Laboratory data

Researchers measured Sr3ZnPtO6 (R-3c, hexagonal axes, Z = 6, single crystal, 293 K, single-crystal diffraction) and found that its volume of the conventional unit cell is 901.2 Å³.
When HgBa2Ca2Cu3O8 (tetragonal, P4/mmm, 16 atoms per cell, Tc 133 K) is measured, the volume of the conventional unit cell is 234.8 Å³.
When ThTeO (P4/nmm, 6 atoms per cell) is measured, the volume of the conventional unit cell is 127 Å³.
When ZrCo2Zn20 (Fd-3m, Z = 8, powder X-ray diffraction) is measured, the volume of the conventional unit cell is 2693 Å³.
When Si2Ni5P3 (Pbca, Z = 8, diffraction) is measured, the volume of the conventional unit cell is 1000 Å³.
When Cs6K3AlSb4 (P63/mmc, 28 atoms per cell, diffraction) is measured, the volume of the conventional unit cell is 1218 Å³.
When MnNi (Pm-3m, Z = 1, diffraction) is measured, the volume of the conventional unit cell is 26.46 Å³.
When CdHg2SO6 (P-1, Z = 2, diffraction) is measured, the volume of the conventional unit cell is 291.9 Å³.
When BPO4 (tetragonal, ordered low-cristobalite superstructure, I-4, Z = 2, 293 K, powder X-ray diffraction with LaB6 standard) is measured, the volume of the conventional unit cell is 125.2 Å³.
Researchers measured B (tetragonal, tP50, P42/nnm, 50 atoms per cell) and found that its volume of the conventional unit cell is 389.6 Å³.
Researchers measured VSe2 (1T, P-3m1, Z = 1) and found that its volume of the conventional unit cell is 59.54 Å³.
Researchers measured Ce2Co7B3 (P6/mmm, 24 atoms per cell) and found that its volume of the conventional unit cell is 286.8 Å³.
When CsLaP4O12 (P21, 36 atoms per cell, 293 K, diffraction) is measured, the volume of the conventional unit cell is 584.2 Å³.
When Co2SiO4 (γ (spinel), Fd-3m, 56 atoms per cell, single crystal, X-ray diffraction) is measured, the volume of the conventional unit cell is 539.4 Å³.
When TaCu3Te4 (P-43m, 8 atoms per cell, powder, X-ray diffraction) is measured, the volume of the conventional unit cell is 208.3 Å³.
When ZrO2 (cubic, Fm-3m, Z = 4) is measured, the volume of the conventional unit cell is 129.9 Å³.
When K7CaY2B15O30 (R32, hexagonal axes, Z = 3, 296 K, diffraction) is measured, the volume of the conventional unit cell is 2262 Å³.
When C20H13Br2P (P-1, Z = 2, 170 K, diffraction) is measured, the volume of the conventional unit cell is 857.9 Å³.
Researchers measured U5Ge3 (Mn5Si3 type, P63/mcm, Z = 2) and found that its volume of the conventional unit cell is 368 Å³.
Researchers measured Na2AlZnF7 (Imma, Z = 4, diffraction) and found that its volume of the conventional unit cell is 525.1 Å³.
Researchers measured KV4O8 (I4/m, 26 atoms per cell, diffraction) and found that its volume of the conventional unit cell is 289.4 Å³.
Researchers measured K2YF5 (Pnma, Z = 4, 293 K, diffraction) and found that its volume of the conventional unit cell is 518.3 Å³.
When BaVS3 (Cmc21, Z = 4, diffraction) is measured, the volume of the conventional unit cell is 434.6 Å³.
Researchers measured CuTeBr (Fddd, 288 atoms per cell, diffraction) and found that its volume of the conventional unit cell is 7640 Å³.
Researchers measured CsCO2N6 (P21/c, Z = 4, 173 K, diffraction) and found that its volume of the conventional unit cell is 612.8 Å³.
Researchers measured HfMo2 (Fd-3m, 24 atoms per cell, diffraction) and found that its volume of the conventional unit cell is 429.5 Å³.
When BaB2O4 (β, R3c, hexagonal axes, 126 atoms per cell, single crystal) is measured, the volume of the conventional unit cell is 1730 Å³.
Researchers measured PrPd3S4 (Pm-3n, Z = 2, powder) and found that its volume of the conventional unit cell is 300.6 Å³.
Researchers measured NdTlAg2S3 (Pnma, Z = 4, 296 K, diffraction) and found that its volume of the conventional unit cell is 655.9 Å³.
When Y2P4O13 (C2221, Z = 4, diffraction) is measured, the volume of the conventional unit cell is 1030 Å³.
When PuNi5 (P6/mmm, 6 atoms per cell, diffraction) is measured, the volume of the conventional unit cell is 81.71 Å³.
Researchers measured NbGaNi2 (Fm-3m, 16 atoms per cell, experimental value quoted from Waki et al.) and found that its volume of the conventional unit cell is 211.3 Å³.